DFT results

Q: What does r2SCAN0 give for BaMo<sub>2</sub>O<sub>4</sub> [Imma, no. 74] (remark: doubtful: it relaxed to a cell whose proportions differ from the given one's by over 8%)?
A: The cell volume per atom is 14.6 Å³ per atom.

Q: What does r2SCAN+rVV10 give for CsHgBr [Fmmm, no. 69]?
A: The cell volume per atom is 42.2 Å³ per atom.

Q: What does DFT-PBEsol give for CdZn<sub>3</sub>S<sub>3</sub>Te [Cm, no. 8] (under uniaxial strain of -1.5% in the [100] direction)?
A: The cell volume per atom is 22.4 Å³ per atom.

Q: What does DFT-r2SCAN give for La<sub>2</sub>TeO<sub>5</sub> [P2<sub>1</sub>/c, no. 14]?
A: The cell volume per atom is 16.0 Å³ per atom.

Task: estimate the DFT-r2SCAN result for Cs<sub>4</sub>SrCd<sub>3</sub>F<sub>12</sub> [Im-3m, no. 229].
Answer: cell volume per atom 18.8 Å³ per atom

Q: What does r2SCANh give for α-Sn [Fd-3m, no. 227]?
A: The cell volume per atom is 35.0 Å³ per atom.
In experiments on it, the volume is 34.19 Å³/atom (diffraction).

Task: estimate the optPBE-vdW result for InGa<sub>2</sub>AlSb<sub>4</sub> [C2, no. 5].
Answer: cell volume per atom 32.0 Å³ per atom

Task: estimate the DFT-r2SCAN result for Sc<sub>5</sub>P<sub>4</sub>Se [I4/m, no. 87].
Answer: cell volume per atom 19.1 Å³ per atom

Task: estimate the DFT-r2SCAN result for Zr5Sb3N [P63/mcm].
Answer: cell volume per atom 19.7 Å³ per atom

Task: estimate the SevenNet-l3i5 (machine-learned potential) result for CuZnO2 [P3m1].
Answer: cell volume per atom 12.1 Å³ per atom

Q: What does DFT-PBEsol give for Sr2CuInO3S [P4/nmm] (+1.6% biaxial strain in the (001) plane)?
A: The cell volume per atom is 16.2 Å³ per atom.

Task: estimate the PET-MAD-S 1.6 (machine-learned potential) result for Lu<sub>2</sub>BiSbO<sub>6</sub> [R3, no. 146] ((0001) in-plane biaxial strain of +0.5%).
Answer: cell volume per atom 16.1 Å³ per atom

Q: What does r2SCAN+U give for CuCoFeF<sub>6</sub> [P4<sub>2</sub>nm, no. 102]?
A: The cell volume per atom is 11.7 Å³ per atom.

Task: estimate the DFT-r2SCAN result for ScRh3 [P63/mmc].
Answer: cell volume per atom 14.9 Å³ per atom
Experimentally, ScRh3 (Pm-3m) has a volume of 14.83 Å³/atom (diffraction).

Task: estimate the DFT-HSE06 result for LaGa<sub>2</sub> [Fd-3m, no. 227].
Answer: cell volume per atom 21.8 Å³ per atom
As measured, LaGa2 (P6/mmm) has a volume of 23.71 Å³/atom (diffraction).

Q: What does DFT-r2SCAN give for CsAgRhF<sub>6</sub> [P312, no. 149]?
A: The cell volume per atom is 20.8 Å³ per atom.